Computed values

| crystal | symmetry | case | method | remark | result | experiment |
|---|---|---|---|---|---|---|
| RhAs$_{2}$ | P$\bar{1}$ | - | r2SCAN+D4 | - | magnetization M 0.00 μB per atom | - |
| zincblende AlAs | - | Si substitutional on Al next to a Si substitutional on Al | HSE | shallow levels aren't counted | highest stable q 2 e; min. stable charge state 0 e | - |
| Al$_{2}$Ni | Fm$\bar{3}$m | - | vdW-DF | - | frequency of the lowest Γ-point optical mode (negative values denote imaginary frequencies) 250.1 cm^-1 | - |
| La3BiTe2 | Immm | - | r2SCAN+rVV10 | - | d$_{NN}$(La–Bi) 3.26 Å; d$_{NN}$(La–Te) 3.26 Å | - |
| TaBiO$_{4}$ | C2/c | - | HSE | - | calculated energy band gap 4.18 eV | TaBiO4 (P-1): band gap 2.77 eV (powder, UV-visible diffuse reflectance) |
| Ca2ZrTiO6 | P21/c | at 600 K | r²SCAN | - | intragranular κ$_{lat}$ along the a axis (grain size 100 nm) 2.5 W/(m·K); intragrain lattice thermal conductivity along b for a grain size of 100 nm 2.4 W/(m·K); κ$_{L}$ ∥ c (within one 100 nm grain) 2.4 W/(m·K) | - |
| SrO$_{2}$ | Pnma | electrons in the conduction band | r2SCAN + SOC | - | peak relaxation-time-normalized power factor at 300 K 16 ×10¹⁰ W/(m K² s); peak relaxation-time-normalized power factor at 600 K 43 ×10¹⁰ W/(m K² s); peak relaxation-time-normalized power factor at 900 K 69 ×10¹⁰ W/(m K² s) | - |
| RuNaO$_{2}$F$_{2}$ | P$\bar{4}$2$_{1}$m | - | r²SCAN | - | formation energy -1.90 eV atom⁻¹ | - |